Simulation summary

1. SiC (silicon carbide) (space group Pa-3, no. 205): r²SCANh net magnetization 0.00 Bohr magnetons per atom
2. SnH5C2PO3 (space group Cc, no. 9): r²SCAN+rVV10 number of electrons in occupied 5s states per Sn atom 1.7, tin 5s band centre (filled states only, valence band top at zero) -3.15 eV, number of electrons in occupied 5p states per Sn atom 1.1, tin 5p band centre (filled states only, valence band top at zero) -2.95 eV, number of electrons in occupied 1s states per H atom 0.7, hydrogen 1s band centre (filled states only, valence band top at zero) -5.03 eV
3. Ba3HfF10 (space group Cmcm, no. 63), Nb dopant on a Hf site: r²SCAN with HSE06 band edges ε(0/−) − Ev 7.27 eV, Ec − ε(0/−) 1.69 eV
4. Zn3BeSe4 (space group P-43m), at 600 K: DFT-r2SCAN lattice component of thermal conductivity (κl) 7.0 W m⁻¹ K⁻¹, lattice thermal conductivity without isotope scattering 7.2 W m⁻¹ K⁻¹, κL at 100 nm grain size 4.3 W m⁻¹ K⁻¹, lattice contribution to the thermal diffusivity 3.7 mm²/s, volumetric heat capacity at constant volume 1.90 MJ/(m³ K), specific-heat-weighted anharmonic phonon linewidth in percent of frequency 1.9
5. ZnBe3Te4 (space group P-43m, no. 215): DFT-HSE06 calculated direct gap Eg^dir 2.71 eV
6. BaPdCd2 (space group Cmcm, no. 63), (1 3 0) face: DFT-r2SCAN E_surf 0.67 J m⁻²
7. MFM-300(V) (C16H8O10V2): r²SCAN+rVV10 density 1.11 g/cm^3
8. Sc2PtCuAl4 (space group Amm2, no. 38): DFT-r2SCAN electron-phonon coupling parameter 0.218, electronic mean free path at room temperature 11.53 nm
9. zinc-blende Si0.5Ge0.5 (space group F-43m, no. 216), (110) plane strained biaxially by +2.4%, remaining dimensions unchanged: Tersoff (force field) E(ε) − E(0) 15.48 meV per atom, ⟨σ∥⟩ (tension positive) 4.607 GPa
10. Ca2TiSnSi2O10 (space group P-1, no. 2): DFT-r2SCAN number of electrons in occupied 3d states per Ti atom 1.9, titanium 3d band centre (filled states only, valence band top at zero) -2.93 eV, number of electrons in occupied 5s states per Sn atom 0.6, tin 5s band centre (filled states only, valence band top at zero) -6.68 eV, number of electrons in occupied 5p states per Sn atom 0.9, tin 5p band centre (filled states only, valence band top at zero) -4.11 eV
11. TbSc2 (space group R-3m), (10-11) surface: DFT-r2SCAN E_surf 1.11 J m⁻²
12. CaLaRh4 (space group F-43m): DFT-r2SCAN shortest Rh–Rh distance 2.68 Å, first-neighbor distance r(Ca–Rh) 3.15 Å, first-neighbor distance r(La–Rh) 3.15 Å
13. Ir3Zn2 (space group R-3m): DFT-r2SCAN Re(ε) at 633 nm -8.4, imaginary dielectric function ε2(633 nm) 28
14. AlB4N5 (space group R3m, no. 160): GFN1-xTB (tight binding) average volume per atom 6.9 Å³/atom
15. RbNa2PdO2 (space group Pnnm, no. 58): r²SCAN shifted to the HSE06 gap refractive index at 589 nm for light polarized along a 2.06, nb(589 nm) 1.99, refractive index at 589 nm for light polarized along c 1.96
16. HoCuS2 (space group Pnma, no. 62), (0 0 1) face, Cu-terminated, with half a layer of S and 2 Ho beneath: DFT-r2SCAN outward displacement of the outermost Cu atoms relative to the slab centre -0.36 Å
17. BaFe(SeO4)2 (space group P-1, no. 2): r²SCAN+U (remark: without LO-TO splitting) highest Γ-point phonon frequency 885 cm⁻¹
18. TcBr3Cl (space group Cc): r²SCAN+rVV10 electron density-of-states effective mass 9.6 mₑ, CB effective density of states at room temperature 7.4e+20 per cm³, energy of the next same-spin conduction band above the lowest conduction band 0.01 eV, effective mass (holes) 6.2 mₑ, mh* (DOS) 7.2 mₑ, Nv at room temperature 4.8e+20 per cm³
19. RbBe2VF8 (space group R-3, no. 148): DFT-HSE06 calculated electronic band gap 3.82 eV
20. MgHfZrIn (space group P4/nmm, no. 129): DFT-r2SCAN perceptual lightness L* 82, CIELAB a* -1, b* (CIELAB color) 2, C*ab 3
21. Pb4SnTe5 (space group R-3m, no. 166): PET-MAD-S 1.6 (machine-learned potential) average volume per atom 34.6 Å³/atom
22. MgAu6Ge2 (space group C2/m, no. 12): DFT-r2SCAN resistivity × MFP, worst axis 16.1 ×10⁻¹⁶ Ω m²
23. BaGa2O4 (barium gallate) (space group Cmc21, no. 36), T = 600 K: DFT-r2SCAN lattice component of thermal conductivity (κl) 1.4 W m⁻¹ K⁻¹, lattice thermal conductivity without isotope scattering 1.4 W m⁻¹ K⁻¹, κL at 100 nm grain size 1.2 W m⁻¹ K⁻¹, lattice contribution to the thermal diffusivity 0.57 mm²/s, volumetric heat capacity at constant volume 2.52 MJ/(m³ K), specific-heat-weighted anharmonic phonon linewidth in percent of frequency 5.3
24. Ba3CaTa2O9 (space group P-3m1): DFT-HSE06 a-axis lattice constant 5.901 Å, c lattice constant 7.297 Å, density 7.230 g/cm^3, mean distance to the closest neighbouring atom 2.177 Å [observed: a = 5.903, c = 7.274 Å (powder, time-of-flight neutron diffraction)]